Calculated properties

Calculations on a C dopant on a N site in orthorhombic Ti₄SiN₂ in Cmcm, #63 (on 1 of 12 sublattice sites) with r2SCAN yield an a-axis length of 3.146 Å, a lattice constant b of 10.16 Å, a lattice constant c of 10.63 Å, a doped-site bond distance d_avg, averaged over the 6 nearest neighbours of 2.126 Å and a lattice volume change on a per-atom basis of 0.401 %.
With EAM (force field), we obtain for monoclinic intermetallic FeCo₂Pt₅Ni₂ in P2/m, #10 a cell volume per atom of 12.8 A^3/atom.
Calculations on tetragonal Y₂PN₂ in I4/mmm, #139 with MACE-MPA-0 (machine-learned potential) yield a cell volume per atom of 17.7 A^3/atom.
With MACE-MPA-0 (machine-learned potential), we obtain for Ag3As11 in Cm (+1% biaxial strain in the (001) plane) an E_strained − E_unstrained of 0.867 meV/atom.
With r2SCAN+U, we obtain for the (112) facet of monoclinic sodium chromium oxide NaCr₃O₈ in C2/m, #12 (terminated by O over O) a filled surface-state position with respect to the VB maximum of 0.33 eV and a tensile surface stress τ averaged over in-plane directions of 0.2 N/m.
With r2SCAN + SOC, we obtain for conduction electrons in rhombohedral BaCa₂(AsO₄)₂ in R3̄, #148 a thermoelectric power at 900 K and a carrier density of 1e+18 cm⁻³ of -537 μV/K, a thermoelectric power at 900 K and a carrier density of 1e+19 cm⁻³ of -340 μV/K and a thermoelectric power at 900 K and a carrier density of 1e+20 cm⁻³ of -158 μV/K.
Calculations on RbAu(N3)4 in C2/c with r2SCAN yield a VB1–VB2 splitting of 0.00 eV.
With r2SCAN+rVV10, we obtain for tetragonal ordered Cs₀.₅K₀.₅LiTe in P4mm, #99 a VB1–VB2 splitting of 0.00 eV.
With r2SCAN+rVV10, we obtain for monoclinic sodium lanthanum plutonium selenide Na₃LaPu₂Se₆ in C2/m, #12 an E above hull of 1 meV/atom, an E_coh of 4.45 eV/atom, a density of 6.01 g/cm3 and a DFT+SOC formation energy of -1.832 eV/atom.
With optB88-vdW, we obtain for cubic intermetallic Nb₆MoSn in Pm3̄, #200 a cell volume per atom of 18.4 A^3/atom.
Calculations on orthorhombic rubidium palladium protactinium telluride RbPdPaTe₃ in Cmcm, #63 with r2SCAN+rVV10 yield a cell volume per atom of 32.0 A^3/atom.
With r2SCAN, we obtain for Cu2MnIn in Fm-3m a site-resolved magnetic moment (Mn) of 3.98 μ_B and a site-resolved magnetic moment (In) of -0.04 μ_B.
With LAK, we obtain for tetragonal intermetallic TiTa₇ in P4/mmm, #123 (+2% strain applied along the [001] axis) a mean density of states in a window of roughly ±0.2 eV centred on EF of 1.393 states/eV per atom.
Calculations on tetragonal iridium cobalt germanide IrCoGe in P4/nmm, #129 with PET-OMat-S (machine-learned potential) yield a modulus of rigidity (Hill average) of 28.84 GPa, a Young's modulus (Voigt–Reuss–Hill average) of 82.75 GPa, an elastic stiffness c11 of 287.6 GPa, an elastic stiffness c12 of 166.4 GPa, an elastic stiffness c13 of 159.9 GPa and an elastic stiffness c33 of 356.2 GPa.
With r2SCAN, we obtain for trigonal manganese cobalt germanide MnCoGe in P3m1, #156 (600 K) a phonon frequency at which cumulative κ_lat reaches 50% of the total of 75 cm⁻¹ and a phonon frequency at which cumulative κ_lat reaches 90% of the total of 193 cm⁻¹.
Calculations on CaNi4O6 in Cmcm with HSE06 yield a maximum absolute site-projected moment within Ni spheres of 1.49 μ_B and a maximum absolute site-projected moment within O spheres of 0.13 μ_B.
Calculations on tetragonal intermetallic SrCu₄Al₈ in I4/mmm, #139 with r2SCAN yield a L* value of 85, a redness (a*) of 0.00, a CIELAB yellow-blue coordinate b* of -4 and a CIE 1976 a,b chroma of 4.
With r2SCAN+rVV10, we obtain for cubic potassium iodide KI in Pm3̄m, #221 an E above hull of 41 meV/atom, an E_coh of 2.84 eV/atom, a density of 3.62 g/cm3 and a DFT+SOC formation energy of -1.638 eV/atom. When KI (Fm-3m) is measured, the cohesive energy is 527 kJ/mol (heats of formation) and the formation enthalpy is -327.9 kJ/mol (compiled standard enthalpy). When KI (cubic, Fm-3m) is measured, the density is 3.128 g/cm³ (single crystal, 300 K).
With r2SCAN+rVV10, we obtain for monoclinic C₁₁H₁₃BrO₃ in C2, #5 a VB1–VB2 splitting of 0.00 eV.
With r2SCAN, we obtain for tetragonal calcium nickel palladium silicide CaNiPdSi₂ in I4̄m2, #119 an ε1 at 633 nm of -4.7 and an imaginary part of the relative permittivity at 633 nm of 8.8.
With MACE-MPA-0 (machine-learned potential), we obtain for orthorhombic NbW₂CN₂ in Amm2, #38 a cell volume per atom of 10.3 A^3/atom.
With r2SCAN, we obtain for NiGe4 in P3121 (+1% biaxial strain in the (0001) plane) an ε⊥ (normal to the (0001) plane) of -0.659 %.
With r2SCAN+rVV10, we obtain for triclinic MgGaAlTe₃Se in P1, #1 (600 K) a size of cubic forces relative to harmonic forces in per cent for classical thermal motion of 26, a four-phonon percentage of the total scattering rate of heat-carrying phonons of 15 and a percentage of κ_lat carried by phonon coherences of 3.
With r2SCAN, we obtain for Mg6PdIn2 in P-62m an unscreened Drude ħω_p of 5.51 eV, a lowest principal unscreened plasma frequency of 5.26 eV, a position of the lowest plasmon resonance of 11.32 eV, a LSPR quality factor −ε′/ε″ (λ = 633 nm) of 1.1, a total solar absorptance of an opaque surface of 22 % and a fraction of daylight transmitted by a 10-nm-thick film of 18 %.
Calculations on the (100) facet of monoclinic bismuth magnesium tin oxide Bi₂MgSnO₆ in P2₁/c, #14 with r2SCAN+rVV10 yield a surface IP of 5.23 eV.
Calculations on trigonal Lu₃PBi₂ in P3̄m1, #164 (constrained to the Y₃PBi₂ lattice) with HSE06 yield a calculated VBM–CBM gap of 0.00 eV.
Calculations on trigonal intermetallic YSc₂MgPt₂ in P3̄m1, #164 with r2SCAN yield a G-modulus of 31.4 GPa, an elastic modulus of 84.2 GPa, a Poisson ratio of 0.34, a density of 8.03 g/cm3, a B of 84.7 GPa and an elastic anisotropy index Aᵁ of 0.21.
With r2SCAN, we obtain for tetragonal tantalum silicide Ta₃Si in P4₂/n, #86 a Ta c-axis RMS displacement at 298 K of 0.057 Å, a r.m.s. amplitude of thermal vibration of Ta transverse to the c-axis at T = 298 K of 0.058 Å, a Si c-axis RMS displacement at 298 K of 0.061 Å and a r.m.s. amplitude of thermal vibration of Si transverse to the c-axis at T = 298 K of 0.062 Å.
Calculations on rhombohedral ZnAlSbTe in R3m, #160 with Boltzmann equation in r2SCAN+rVV10 yield an off-diagonal fraction κOD/κL at 300 K (BTE, r2SCAN) of 0.32 %, a κph anisotropy ratio (max/min, 300 K, r2SCAN-BTE) of 1.11, a smallest principal value of the lattice thermal conductivity tensor at 300 K from the Boltzmann transport equation with r²SCAN of 15.23 W/mK, an average phonon linewidth-to-frequency ratio at 300 K from the Boltzmann transport equation with r2SCAN of 0.66 % and a mean phonon thermal conductivity κph at 300 K calculated using r2SCAN with van der Waals corrections of 16.3 W/mK.
With r2SCAN, we obtain for tetragonal intermetallic Ca₃Sn₂ in P4/mbm, #127 a net spin moment with SOC of 0.48 μB per formula unit.
With PBEsol, we obtain for orthorhombic intermetallic Fe₁₃Ni in Amm2, #38 (-1.5% (100) biaxial strain) (remark: doubtful) a magnetization M of 0.11 μ_B/atom.
With r2SCAN+rVV10, we obtain for La4BBrCl4 in C2/m a boron electric field gradient (Vzz) of -0.13 ×10²¹ V/m², a (Vxx − Vyy)/Vzz at the B site of 0.45, an unsigned quadrupole coupling constant (QCC) of B of 0.128 MHz, a highest-frequency B NQR line of 0.066 MHz, a bromine electric field gradient (Vzz) of -7.64 ×10²¹ V/m² and a (Vxx − Vyy)/Vzz at the Br site of 0.06.